Simulation summary

| Compound | Symmetry | System | Functional | Remark | Result | experiment |
|---|---|---|---|---|---|---|
| TaV$_{5}$C$_{4}$ | P4/m | - | SCAN | doubtful: it includes the strain energy of another functional's geometry | E$_{f}$ -0.31 eV per atom | - |
| Ga2TeSe | P3m1 | - | MS2 | - | hole effective mass (harmonic mean over directions) 0.281 mₑ | - |
| Ti3W2Al | P4/mmm | - | DFT-r2SCAN | - | ρ$_{ab}$ (phonon-limited, 300 K) 20.07 μΩ-cm; c-axis resistivity due to electron-phonon scattering at 300 K 153.3 μΩ-cm; e-ph coupling constant 0.686; mean free path l$_{e}$ of conduction electrons at 300 K 3.376 nm | - |
| Hf$_{4}$GeC$_{2}$ | Cmcm | - | DFT-r2SCAN | - | unscreened Drude plasma energy 3.52 eV; smallest principal Drude plasma energy ħω_p 2.79 eV; lowest plasmon excitation energy 19.72 eV; solar absorptance α$_{s}$ (opaque) 51 %; luminous transmittance of a 10 nm thick film 33 %; spectral extent of optical hyperbolicity 0.00 eV | - |
| SrAl$_{2}$As$_{2}$ | R-3m | - | r2SCAN and r2SCAN+rVV10 | - | ω$_{LO}$,max 322 cm⁻¹ | - |
| SrCa$_{3}$Ag$_{6}$In$_{2}$ | Pm | - | DFT-r2SCAN | - | volumetric mass density 6.087 g/cm^3; average nearest-neighbour interatomic distance 2.918 Å; a-axis lattice constant 7.514 Å; b-axis length 4.728 Å; length of lattice vector c 8.353 Å; lattice angle β of the conventional cell 94.28 deg | - |
| Sr$_{2}$NbN$_{3}$ | C2/c | Nb-on-Sr antisite defect, 8f (0.23, 0.12, 0.42), growth conditions giving the lowest defect formation energy | r2SCAN with HSE06 band edges | - | E$_{form}$ at the VBM (q = +3) -3.94 eV; E$_{form}$ at the VBM (q = 0) 3.18 eV; E$_{form}$ at the VBM (q = -1) 6.20 eV | - |
| ZrC(100)/1L-MoSSe (S side down) | - | - | r2SCAN+rVV10 | - | work per unit area to rigidly separate the interface 0.642 J m⁻²; interfacial separation d$_{int}$ 2.97 Å; contact work function 4.01 eV; vacuum level shift on adding the 2D layer -0.165 eV | - |
| BaGe$_{2}$As$_{2}$ | P4$_{2}$mc | Sn incorporated on the As sublattice | r2SCAN+rVV10 with HSE06 band edges | - | (-1/0) level relative to the valence band maximum 0.29 eV; (-1/0) level's depth below the conduction band minimum 0.41 eV | - |
| Cu7Zn2Al2 | Imm2 | - | DFT-r2SCAN | - | E$_{f}$ -0.10 eV per atom | - |
| olivine-type nickel(III) phosphate | - | absolute temperature 600 K | r2SCAN+U | - | phononic part of the thermal conductivity for heat flow along the crystallographic a axis 3.4 W/(m·K); lattice contribution to the b-axis thermal conductivity 3.7 W/(m·K); phonon thermal conductivity parallel to c 3.7 W/(m·K) | - |
| Ho$_{2}$Si$_{4}$CN$_{6}$ | P2$_{1}$/c | P incorporated on the C sublattice, at the allowed chemical potentials that minimize its formation energy | r2SCAN with HSE06 band edges | further charges may be stable | E$_{form}$ at the VBM (q = +1) 0.31 eV; E$_{form}$ at the VBM (q = 0) 4.11 eV; E$_{form}$ at the VBM (q = -1) 8.32 eV | - |
| Sr$_{2}$AgIn | Fm-3m | - | DFT-r2SCAN | - | DOS at the Fermi level 0.75 per eV per atom | - |
| Cu | Fm-3m | - | DFT-r2SCAN | - | E$_{f}$ 0.00 eV per atom | - |
| Y$_{3}$Al$_{5}$O$_{12}$ garnet | - | - | BLYP | - | bulk modulus 161 GPa | bulk modulus = 186 GPa (garnet) |
| K$_{3}$PaBr$_{6}$ | P2$_{1}$/c | - | r2SCAN+rVV10 | - | convex hull distance ΔE$_{hull}$ 54 meV per atom; cohesive energy 3.66 eV per atom; volumetric mass density 3.81 g/cm^3; formation energy with SOC -1.787 eV per atom | - |
| Tl2Ag3(PO4)3 | C2/c | - | DFT-r2SCAN | - | P 3p electron count per atom (filled states) 1.1; P 3p-band center vs. VBM (occupied states) -5.92 eV; O 2p electron count per atom (filled states) 5.0; O 2p-band center vs. VBM (occupied states) -3.85 eV | - |
| ScAlN$_{2}$ | Cmmm | - | DFT-PBEsol | doubtful: the cell and its end members may not have kept one structure | mixing energy relative to AlN and ScN in the P42/mnm structure 84.89 meV per atom | - |
| N | C2/c | - | HSE06+D3(BJ) | - | computed E$_{g}$ 9.55 eV | N2 (Pa-3): optical gap = 8.5 eV (film, 6 K, VUV absorption) |
| SrAu$_{8}$Al$_{4}$ | I4/mmm | - | DFT-r2SCAN | - | abs(C$_{Q}$) for Al 3.13 MHz; maximum aluminum nuclear quadrupole resonance (NQR) frequency 0.842 MHz | - |
| NiIr$_{4}$ZnGa$_{2}$ | P4/mmm | - | DFT-r2SCAN | - | C$_{11}$ 414 GPa; C$_{12}$ 147 GPa; C$_{13}$ 199 GPa; C$_{33}$ 361 GPa; C$_{44}$ 134 GPa; C$_{66}$ 77.6 GPa | - |
| silicon magnesium oxynitride glass (Mg/(Si+Mg) = 0.35, N/(N+O) = 0.56) | - | - | r2SCAN+rVV10 | a learned potential made the glass | gravimetric density 2.897 g/cm^3; Young's modulus 169.504 GPa; average number of nearest neighbors per cation 4.227; average bond length 1.851 Å; ΔE$_{f}$ -1.916 eV per atom | - |
| Sc$_{8}$CO$_{3}$S$_{3}$ | R-3m | - | DFT-r2SCAN | - | principal EFG component V$_{zz}$ at the C site -0.06 ×10²¹ V/m²; electric field gradient asymmetry η at the carbon nucleus 0.00; principal EFG component V$_{zz}$ at the O site 1.02 ×10²¹ V/m²; electric field gradient asymmetry η at the oxygen nucleus 0.74; abs(C$_{Q}$) for O 0.631 MHz; maximum oxygen nuclear quadrupole resonance (NQR) frequency 0.174 MHz | - |
| BaHg(SeO$_{3}$)$_{2}$ | R-3 | - | DFT-r2SCAN | - | m*$_{DOS}$ (electrons) 1.4 mₑ; CB effective density of states at 300 K 4.2e+19 per cm³; gap to the next-higher conduction band 2.08 eV; hole effective mass m$_{p}$* 2.7 mₑ; valence band DOS mass 3.5 mₑ; N$_{v}$ at 300 K 1.6e+20 per cm³ | - |
| HgNbI6 | C2/m | - | r2SCAN+rVV10 shifted to the HSE06 gap | - | refractive index at 589 nm at 51° to the c axis 1.39; n (λ = 589 nm, E at 19° to b) 3.08; refractive index at 589 nm in a direction 34° from the a axis 3.44 | - |
| TaNb$_{2}$Te$_{5}$ | P6$_{3}$/mmc | - | r2SCAN+rVV10 | - | E$_{f}$ -0.47 eV per atom | - |
| BaPbSeTe | R3m | - | DFT-HSE06 | - | V/N 35.9 Å³/atom | - |
| Rh$_{2}$PtIn | P4/mmm | neutral Pt vacancy, 32-site supercell, all Δμ = 0 relative to the elemental phases | DFT-PBEsol | - | ΔE$_{f}$ 1.93 eV | - |
| Mo6AlGe | Pm-3 | - | DFT-r2SCAN | - | absorption cross section per unit volume of a small sphere in water from 400 to 700 nm 8.9 μm²/μm³; absorption cross section per unit volume of a small sphere in water from 700 to 1350 nm 3.6 μm²/μm³ | - |
| Ta3Mo4 | R-3m | - | DFT-r2SCAN | - | Im ε$_{inter}$ at ħω = 0.5 eV 77; Im ε$_{inter}$ at ħω = 0.75 eV 39; Im ε$_{inter}$ at ħω = 1 eV 35; Im ε$_{inter}$ at ħω = 1.25 eV 38; Im ε$_{inter}$ at ħω = 1.5 eV 33; Im ε$_{inter}$ at ħω = 2 eV 26 | - |
| Pt(100) (Fm-3m) contact to SrNb$_{2}$O$_{6}$(101) (P2$_{1}$/c) | - | - | r2SCAN+rVV10 with HSE06 band edges | this method failed a lab check: a barrier's change between two metals on one substrate | n-type Schottky barrier 1.21 eV; p-type Schottky barrier 3.30 eV | - |
| CuPt-type InGaP$_{2}$ | - | - | DFT-r2SCAN | - | shallow-donor binding energy in the hydrogenic effective-mass approximation 10.4 meV; effective Bohr radius of a hydrogenic donor 55.7 Å; effective static dielectric constant seen by a point charge 12.3 | - |